r2SCAN predicts that ZnBeSe2 [#156] has a calculated lowest direct bandgap of 2.86 eV.
HSE06 gives SrLaMgRuO6 [#4] a calculated lowest direct bandgap of 2.59 eV.
HSE06 predicts that Zn3SeS2 [#44] has a calculated lowest direct bandgap of 2.92 eV and a calculated fundamental gap including spin–orbit effects of 2.87 eV.
r2SCAN gives RbBaCoH6 [F-43m] a calculated lowest direct bandgap of 2.35 eV.
HSE06 predicts that AgBC4N4 [#215] has a calculated lowest direct bandgap of 6.09 eV, a calculated fundamental gap including spin–orbit effects of 5.83 eV and a calculated E_g^dir (with SOC) of 5.91 eV.
HSE06 predicts that SrGa2O4 [#40] has a calculated lowest direct bandgap of 4.53 eV, a calculated fundamental gap including spin–orbit effects of 4.53 eV, a mass density of 4.67 g/cc and an energy relative to competing phases of 25 meV per atom. As measured, SrGa2O4 (phase not stated) has an optical gap of 4.7 eV (optical absorption).
r2SCAN+U predicts that MgFe(CO3)2 [#148] has a calculated lowest direct bandgap of 3.35 eV.
HSE06 predicts that Zn4B6O13 [#217] has a calculated lowest direct bandgap of 5.70 eV. Measurements on it find a band gap of 5.82 eV (powder, absorption spectroscopy).
r2SCAN predicts that Sr4Rh2TiO9 [#150] has a calculated lowest direct bandgap of 2.46 eV.
HSE06 predicts that MgCrP2O7 [#5] has a calculated lowest direct bandgap of 4.20 eV.
HSE06 gives YPS [Pnma] a calculated lowest direct bandgap of 0.92 eV and a calculated fundamental gap including spin–orbit effects of 0.90 eV.
HSE06 predicts that La2O2(CO3) [Ama2] has a calculated lowest direct bandgap of 5.49 eV and a calculated fundamental gap including spin–orbit effects of 5.48 eV.
HSE06 gives C16H12O2S [P-1] a calculated lowest direct bandgap of 3.56 eV and a calculated fundamental gap including spin–orbit effects of 3.45 eV.
HSEsol predicts that ordered CsCuMg0.5Zn0.5Te2 [#21] has a calculated lowest direct bandgap of 2.27 eV, a calculated fundamental gap including spin–orbit effects of 1.94 eV, a mass density of 5.52 g/cc and an energy relative to competing phases of -6 meV per atom.
HSE06 predicts that ordered Mg0.5Zn0.5Se [#122] has a calculated lowest direct bandgap of 3.06 eV, a calculated fundamental gap including spin–orbit effects of 2.93 eV and a calculated E_g^dir (with SOC) of 2.93 eV.
r2SCAN+rVV10 gives Cs2CeMg3Cl12 [#166] a calculated lowest direct bandgap of 0.96 eV.
HSE06 gives Ag2BeSnTe4 [#82] a calculated lowest direct bandgap of 1.16 eV.
HSE06 gives C20H28N4NiO14 [#2] a calculated lowest direct bandgap of 4.25 eV.
HSE06 predicts that MgTaTeO6 [#163] has a calculated lowest direct bandgap of 3.23 eV.
HSE06 gives CsHgF6 [#12] a calculated lowest direct bandgap of 1.71 eV and a calculated fundamental gap including spin–orbit effects of 1.62 eV.
GW (G0W0@HSE06) gives ZnIn2SnSb4 [#121] a calculated lowest direct bandgap of 0.43 eV, a quasiparticle residue at the top of the valence band of 0.75 and a quasiparticle residue at the bottom of the conduction band of 0.76.
GW (G0W0@r2SCAN) predicts that AgVO2(SeO3) [Pbcm] has a calculated lowest direct bandgap of 2.19 eV, a quasiparticle residue at the top of the valence band of 0.72, a quasiparticle residue at the bottom of the conduction band of 0.70, a calculated fundamental gap including spin–orbit effects of 2.15 eV and a calculated E_g^dir (with SOC) of 2.15 eV.
HSE06 gives SrNi2(PO4)2·2H2O [C2/m] a calculated lowest direct bandgap of 5.56 eV.
HSE06 gives Ba5SbP2 [#140] a calculated lowest direct bandgap of 0.25 eV.